PET-OMat-S (machine-learned potential) predicts that tetragonal Ni4PtFeMn4 in P4mm, #99 (remark: doubtful: it relaxed to a cell whose proportions differ from the given one's by over 8%) has a heat of formation of -0.05 eV atom⁻¹.

r²SCAN+rVV10 predicts that monoclinic PaCa2K3Se6 in C2/m, #12 has a heat of formation of -1.88 eV atom⁻¹.

r²SCAN+rVV10 gives CuGa2Te3I in Cm a heat of formation of -0.37 eV atom⁻¹.

r²SCAN+rVV10 gives CsCrP2Se5S2 in C2 a heat of formation of -0.60 eV atom⁻¹.

r²SCAN predicts that ekanite (ThCa2Si8O20) has a heat of formation of -3.22 eV atom⁻¹.

SevenNet-0 (machine-learned potential) predicts that tetragonal Al2TiLaO6 in P4/mmm, #123 has a heat of formation of -2.83 eV atom⁻¹.

r²SCAN gives CaZnGa in C2/m a heat of formation of -0.48 eV atom⁻¹.

r²SCAN predicts that Al2Si in P4/mmm has a heat of formation of 0.20 eV atom⁻¹.

r²SCAN+U predicts that SrCu2Ge2O7 in Pnma has a heat of formation of -1.83 eV atom⁻¹.

r²SCAN predicts that trigonal TmK3Sb2O6 in P-3m1, #164 has a heat of formation of -2.21 eV atom⁻¹.

LDA gives tetragonal Cu2Zr3Hf in P4mm, #99 a heat of formation of -0.13 eV atom⁻¹.

r²SCAN+rVV10 predicts that chalcopyrite GaLiTe2 has a heat of formation of -0.72 eV atom⁻¹.

r²SCAN predicts that orthorhombic Zn10Pd2La in Fmmm, #69 has a heat of formation of -0.31 eV atom⁻¹.

r²SCAN predicts that Ag5PS4Br2 in Amm2 has a heat of formation of -0.33 eV atom⁻¹.

r²SCAN predicts that triclinic Pt2O3F2 in P-1, #2 has a heat of formation of -0.84 eV atom⁻¹.

r²SCAN gives orthorhombic IrZrGe in Pnma, #62 a heat of formation of -0.97 eV atom⁻¹.

PET-MAD-S 1.6 (machine-learned potential) predicts that GaAlBNAs2 in Cm has a heat of formation of -0.22 eV atom⁻¹.

r²SCAN gives Rh5AgZn6 in Immm a heat of formation of -0.41 eV atom⁻¹.

r²SCAN+U+rVV10 gives monoclinic Fe2Cs6O5 in C2/m, #12 a heat of formation of -1.48 eV atom⁻¹.

SevenNet-0 (machine-learned potential) predicts that orthorhombic SnSi2O6 in C222, #21 (P2 ordering, 33% unlike pairs) has a heat of formation of -2.30 eV atom⁻¹.

PBEsol gives hexagonal PtKH3 in P63/mmc, #194 a heat of formation of -0.28 eV atom⁻¹.

MACE-MPA-0 (machine-learned potential) predicts that trigonal ZrHfSiO6 in P3m1, #156 has a heat of formation of -2.96 eV atom⁻¹.

HSE06, corrected for spin-orbit coupling predicts that C15 V2Hf has a heat of formation of -0.12 eV atom⁻¹.

r²SCAN predicts that Mg3PtGa in P21/c has a heat of formation of -0.50 eV atom⁻¹.

LDA gives tetragonal AlInZnS4 in I-4, #82 (remark: doubtful: it includes the strain energy of another functional's geometry) a heat of formation of -0.90 eV atom⁻¹.

PET-OMAD-S (machine-learned potential) predicts that BaAl2SiSn in P3m1 has a heat of formation of -0.25 eV atom⁻¹.

PET-OMat-S (machine-learned potential) gives tetragonal In2LiSbS2 in I-4m2, #119 a heat of formation of -0.59 eV atom⁻¹.

r²SCAN predicts that monoclinic Al3InN3Sb in Cm, #8 has a heat of formation of -0.74 eV atom⁻¹.

r²SCAN gives Ba3V4Ag3 in C2/m a heat of formation of 0.06 eV atom⁻¹.

PBEsol predicts that rhombohedral Ga4CdAs4Se in R3m, #160 has a heat of formation of -0.34 eV atom⁻¹.

HSE06 gives KNbO3 in Pm-3m a heat of formation of -2.58 eV atom⁻¹. In the lab, KNbO3 (orthorhombic perovskite, Amm2) shows a formation enthalpy of -1336 kJ/mol (powder, 298 K, oxide melt solution calorimetry with thermochemical cycle).

r²SCAN gives tetragonal PtRh2Sb in P4/mmm, #123 a heat of formation of -0.28 eV atom⁻¹.